First-principles data

LuBiS₃ in R3c / r2SCAN / net spin moment: 0.00 Bohr magnetons per atom
K₃SrIn₃I₈ in R-3m / r2SCAN+rVV10 / E above hull: 45 meV/atom / cohesive energy: 2.85 eV/atom / theoretical density: 3.86 g/cm^3 / E_form (SOC): -1.217 eV/atom
LiCaSb in Pnma / Boltzmann equation in the hybrid HSE06 / proportion of lattice thermal conductivity due to interband phonon tunnelling at room temperature (Boltzmann transport, HSE06): 3.00 % / HSE06 Boltzmann-transport lattice thermal conductivity anisotropy (highest/lowest direction) at room temperature: 1.53 / lowest directional lattice thermal conductivity at room temperature from the Boltzmann transport equation with HSE06: 2.77 W/m·K / avg. phonon linewidth/frequency (300 K, BTE, HSE06): 1.80 % / average lattice thermal conductivity at room temperature (HSE06): 3.69 W/m·K
YInSe₂ in R-3m / r2SCAN+rVV10 / C11: 77.9 GPa / C12: 20.9 GPa / C13: 27.6 GPa / C33: 78.0 GPa / C44: 26.7 GPa / C14: 10.6 GPa
InAu₂AsTe₄ in P1 / r2SCAN / formation energy per atom: -0.09 eV/atom
Lu(10-11) (P6₃/mmc) on a SnO₂(110) (P4₂/mnm) substrate / r2SCAN+rVV10 with HSE06 band edges (remark: this method failed a lab check: a barrier's change between two metals on one substrate) / electron injection barrier: -0.78 eV / hole injection barrier: 3.63 eV
Li2CdSnS4 in Pmn21 / HSE06 / computed band gap: 3.10 eV; vs expt.: band gap 3.26 eV (powder, diffuse reflectance)
BaLaYHfO₆ in P2₁ / r2SCAN / G: 76 GPa / elastic modulus (E): 196 GPa